Task: estimate the r2SCAN meta-GGA result for Ru2GdSi2 in I4/mmm.
Answer: cell volume per atom 16.7 A^3/atom

In the lab, CoPt3 (Pm-3m) shows a volume of 14.06 Å³/atom (diffraction).
Task: estimate the r2SCAN meta-GGA result for CoPt3 in Pm-3m.
Answer: cell volume per atom 14.5 A^3/atom

Task: estimate the r2SCAN+D3(BJ)-ATM result for NbTa4Ti2 in P-1.
Answer: cell volume per atom 17.6 A^3/atom

Q: What does CHGNet 0.3.0 (machine-learned potential) give for NaAgAl2S4 in I-4?
A: The cell volume per atom is 22.3 A^3/atom.

Task: estimate the r2SCAN meta-GGA result for Nb10O23 in C2/m.
Answer: cell volume per atom 13.8 A^3/atom

Task: estimate the r2SCAN+rVV10 result for UCs6S6 in R-3.
Answer: cell volume per atom 34.1 A^3/atom

Q: What does r2SCAN meta-GGA give for Sn2Ag8Mg in C2/m?
A: The cell volume per atom is 18.6 A^3/atom.

Experimentally, GaAgSe2 (I-42d) has a volume of 24.42 Å³/atom (diffraction).
Q: What does r2SCAN-L give for chalcopyrite GaAgSe2?
A: The cell volume per atom is 25.2 A^3/atom.

Task: estimate the TM result for ReBaF6 in R-3m.
Answer: cell volume per atom 14.6 A^3/atom

Q: What does r2SCAN meta-GGA give for CuTaTi in P4/nmm (at 9 GPa)?
A: The cell volume per atom is 14.7 A^3/atom.

Q: What does GGA-PBEsol give for Ga5In2As5Sb2 in R3m (at 1 GPa)?
A: The cell volume per atom is 25.5 A^3/atom.

Q: What does DFT-LDA give for IrZrSb in F-43m ((001) biaxial strain, ε = -3.6%)?
A: The cell volume per atom is 19.5 A^3/atom.

Q: What does r2SCAN meta-GGA give for Ga8Fe2Ce in Pbam?
A: The cell volume per atom is 16.4 A^3/atom.

Experiment gives GeO2 (P42/mnm) a volume of 9.26 Å³/atom (diffraction).
Task: estimate the r2SCAN meta-GGA result for GeO2 in Cc.
Answer: cell volume per atom 16.1 A^3/atom

When SeOF2 (Pca21) is measured, the volume is 16.44 Å³/atom (diffraction).
Task: estimate the r2SCAN+rVV10 result for SeOF2 in Pca21.
Answer: cell volume per atom 15.4 A^3/atom

Task: estimate the r2SCAN meta-GGA result for Ni4TiZr3Ge4 in P-43m.
Answer: cell volume per atom 16.3 A^3/atom

Task: estimate the GGA-PBEsol result for Ni2Fe3Mn2 in I4mm (remark: doubtful).
Answer: cell volume per atom 10.4 A^3/atom

Task: estimate the r2SCAN meta-GGA result for V3GaO9 in C2/c.
Answer: cell volume per atom 15.0 A^3/atom

Q: What does r2SCAN meta-GGA give for RhPd5In6 in Cmmm?
A: The cell volume per atom is 17.3 A^3/atom.

Task: estimate the r2SCAN+rVV10 result for C12H21NO2 in Cc.
Answer: cell volume per atom 7.6 A^3/atom

Q: What does N12-SX give for CdMgSeS in I41md?
A: The cell volume per atom is 20.2 A^3/atom.

Q: What does MACE-MPA-0 (machine-learned potential) give for YP5 in P21/m (-0.8% [010] uniaxial strain)?
A: The cell volume per atom is 20.7 A^3/atom.

In the lab, NiY (Pnma) shows a volume of 20.34 Å³/atom (diffraction).
Q: What does B3LYP give for FeB-type NiY in Pnma?
A: The cell volume per atom is 20.5 A^3/atom.

Task: estimate the GGA-PBEsol result for BaO in P63/mmc.
Answer: cell volume per atom 24.1 A^3/atom

Task: estimate the rev-vdW-DF2 result for Sn3Cl4Br2 in P-3m1.
Answer: cell volume per atom 31.0 A^3/atom

Task: estimate the GGA-PBEsol result for Rh2SrB2N in I4/mmm (at 5 GPa).
Answer: cell volume per atom 12.0 A^3/atom

Q: What does GGA-PBEsol give for Ru3Mo in Pmm2 (+1% [010] uniaxial strain)?
A: The cell volume per atom is 13.8 A^3/atom.

Task: estimate the r2SCAN meta-GGA result for RhLaSb in Pnma.
Answer: cell volume per atom 23.5 A^3/atom

Q: What does r2SCAN meta-GGA give for PtCePO in P4/nmm?
A: The cell volume per atom is 16.4 A^3/atom.

Q: What does r2SCAN+U give for NiCd2O4 in C2/m?
A: The cell volume per atom is 12.3 A^3/atom.

Task: estimate the r2SCAN meta-GGA result for Zn5Bi in P6/mmm.
Answer: cell volume per atom 17.8 A^3/atom

Task: estimate the rev-vdW-DF2 result for ReCl4 in Cmmm.
Answer: cell volume per atom 22.4 A^3/atom